Compound & Symmetry & Case & Functional & Remark & Result & measured \\
\hline
Ba3 O9 W2 & R-3m, #166 & Cs-for-Ba substitution (Cs$_\text{Ba}$) (site 2 of 2), 1 in 6 & r²SCAN & - & lattice parameter a 5.764 Å; c 21.51 Å; average nearest-neighbor distance at the 12-coordinate dopant site 3.041 Å; change in average atomic volume 3.714 % & - \\
nickel monosilicide (NiSi) & Pmmn, #59 & (0 1 0)-oriented surface, terminated by NiSi over NiSi & r²SCAN & - & outward shift δz of outer Ni atoms with respect to mid-slab -0.17 Å; outward shift δz of outer Si atoms with respect to mid-slab -0.03 Å & - \\
Cu2 Si1 & Immm, #71 & - & r²SCAN & - & elastic constant C$_{44}$ 85.9 GPa; elastic constant C$_{55}$ 55.1 GPa; elastic constant C$_{66}$ 26.1 GPa & - \\
Bi1 Ca1 Cl1 O2 & P2$_{1}$/m, #11 & Cl diffusion via vacancies, ion charge: -1, path: the easiest & r2SCAN on a learned potential's paths & - & migration barrier E$_{m}$ 0.24 eV & - \\
Ba$_{2}$La$_{3}$Cu$_{2}$CmO$_{10}$ & Amm2, #38 & - & r2SCAN+U & - & magnetic moment per Cm site 6.33 μ_B & - \\
Ba1 Co2 O7 Sn2 & C2/m, #12 & - & r2SCAN+U & - & avg. on-site spring constant k of Ba 99 N/m; avg. on-site spring constant k of Co 171 N/m; avg. on-site spring constant k of Sn 409 N/m; avg. on-site spring constant k of O 178 N/m & - \\
WVSi2C4 & P3m1 & - & SevenNet-0 (machine-learned potential) & - & cell volume per atom 11.2 Å3/atom & - \\
Al1 Ga2 In1 O6 & Cm, #8 & - & r2SCAN+rVV10 & - & cell volume per atom 10.9 Å3/atom & - \\
Be2 Hf1 & P6/mmm, #191 & - & r²SCAN & - & cell volume per atom 13.1 Å3/atom & - \\
Sc11Fe4Ga9 & Cmmm & - & r²SCAN & - & Sc–Fe nearest-neighbor distance 2.62 Å; Fe–Ga nearest-neighbor distance 2.64 Å; Sc–Ga nearest-neighbor distance 2.83 Å & - \\
As1 Cu1 Pd5 & P4/mmm, #123 & - & r²SCAN & - & elastic shear modulus 53.9 GPa; E-modulus 146 GPa; Poisson ratio 0.35; mass per unit volume 10.5 g/cm^3; bulk modulus B 166 GPa; universal anisotropy index A^U 0.32 & - \\
Co2MnGe & P4/mmm & - & r²SCAN & - & R at λ = 450 nm 54 %; R at λ = 550 nm 48 %; R at λ = 633 nm 48 %; R at λ = 650 nm 49 % & - \\
Na3 Nd2 Sm1 Te6 & C2/m, #12 & - & HSE06 & 4f levels left out & calculated band gap E$_{g}$ 1.71 eV & - \\
CuS$_{2}$(100)/BaHBr(001) junction & - & - & r2SCAN+rVV10 & - & shortest film–substrate distance 3.22 Å; interface dipole (ID) -0.18 eV & - \\
Ag1 Au8 Pd2 & C2/m, #12 & - & GGA-PBEsol & - & cell volume per atom 16.5 Å3/atom & - \\
iron(III) niobate (FeNbO$_{4}$) & C2/m, #12 & at 600 K & r2SCAN+U & - & cutoff frequency for 50% of the phonon heat transport in 100 nm grains 91 cm-1; cutoff frequency for 90% of the phonon heat transport in 100 nm grains 384 cm-1 & - \\
As2 O6 Pb1 & P-31m, #162 & As vacancy (V$_\text{As}$) & r2SCAN with HSE06 band edges & - & number of unpaired spins in charge state -5 0.00 & - \\
Ce1 Dy3 K4 S8 & R-3m, #166 & - & r2SCAN+rVV10 & - & Dy–S nearest-neighbor distance 2.76 Å; Ce–S nearest-neighbor distance 2.84 Å; K–S nearest-neighbor distance 3.13 Å & - \\
silver selenite (Ag$_{2}$SeO$_{3}$) & P2$_{1}$/c, #14 & - & r²SCAN & - & calculated band gap E$_{g}$ 2.21 eV & band gap 3.72 eV (powder, diffuse reflectance) \\
Ag1 Ba2 Zn3 & Fmmm, #69 & neutral Zn interstitial (Zn$_\text{i}$), 24-atom cell, from the pure elements & PET-OMat-S (machine-learned potential) & doubtful & defect formation enthalpy ΔH$_{f}$ 0.75 eV & - \\
Ir2 Ta1 Ti1 Y1 & I-4m2, #119 & - & r²SCAN & - & elastic constant C$_{11}$ 247 GPa; elastic constant C$_{12}$ 126 GPa; elastic constant C$_{13}$ 137 GPa; elastic constant C$_{33}$ 247 GPa; elastic constant C$_{44}$ 45.1 GPa; elastic constant C$_{66}$ 66.4 GPa & - \\
Er1 Na1 O2 & R-3m, #166 & - & r²SCAN & - & bulk-to-shear modulus ratio 1.53; longitudinal sound velocity 5.12 km s⁻¹; transverse sound velocity 3.02 km s⁻¹; Debye sound velocity v$_{D}$ 3.35 km s⁻¹; T$_{D}$ 420 K; κ$_{L}$,min 1.1 W/(m K) & - \\
Bi1 Ca1 Sn1 & Cmcm, #63 & - & r2SCAN+rVV10 & - & NN Sn–Sn separation 3.19 Å; Ca–Bi nearest-neighbor distance 3.22 Å & - \\
orthorhombic YFeO3 & Pnma & - & r2SCAN+U & - & phonon cut-off frequency ν$_{max}$ 651 cm-1; arithmetic mean of the phonon frequencies 335 cm-1; Debye temperature θ$_{D}$ from the average phonon frequency 643 K; max. phononic bandgap width 40 cm-1; vibrational zero-point energy 62.4 meV per atom; specific heat capacity at constant volume c$_{V}$ (T = 298 K) 0.512 J/g·K & - \\